DFT results

- BaCuBi (P63/mmc), compare: mixture: GGA-PBEsol PBEsol equilibrium volume 29.65 Å³ per atom, formation energy calculated with the PBEsol functional -0.556 eV per atom; vs experimental value: volume 30.43 Å³/atom (diffraction)
- AlB2-type tantalum diboride, compare: mixture: GGA-PBEsol PBEsol equilibrium volume 9.03 Å³ per atom, formation energy calculated with the PBEsol functional -0.716 eV per atom; vs experimental value: volume 8.90 Å³/atom (diffraction), formation enthalpy -52 kcal/mol (AlB2 type, 298 K)
- YPt4Cd (F-43m, #216), compare: elements: GGA-PBEsol PBEsol equilibrium volume 17.67 Å³ per atom, formation energy calculated with the PBEsol functional -0.801 eV per atom
- LiCaBO3 (P63/m), compare: elements: GGA-PBEsol PBEsol equilibrium volume 11.30 Å³ per atom, formation energy calculated with the PBEsol functional -2.690 eV per atom; vs experimental value: LiCaBO3 (Pbca): volume 10.30 Å³/atom (diffraction)
- TiNiSi (P-62m, #189), compare: structure: GGA-PBEsol PBEsol equilibrium volume 12.79 Å³ per atom, formation energy calculated with the PBEsol functional -0.872 eV per atom, largest magnetic moment on any atom in GGA-PBEsol 0.00 Bohr magnetons; vs experimental value: TiNiSi (Pnma): volume 13.19 Å³/atom (diffraction)
- Hf3GeO8 (Pca2_1, #29), compare: mixture: GGA-PBEsol PBEsol equilibrium volume 10.62 Å³ per atom, formation energy calculated with the PBEsol functional -3.078 eV per atom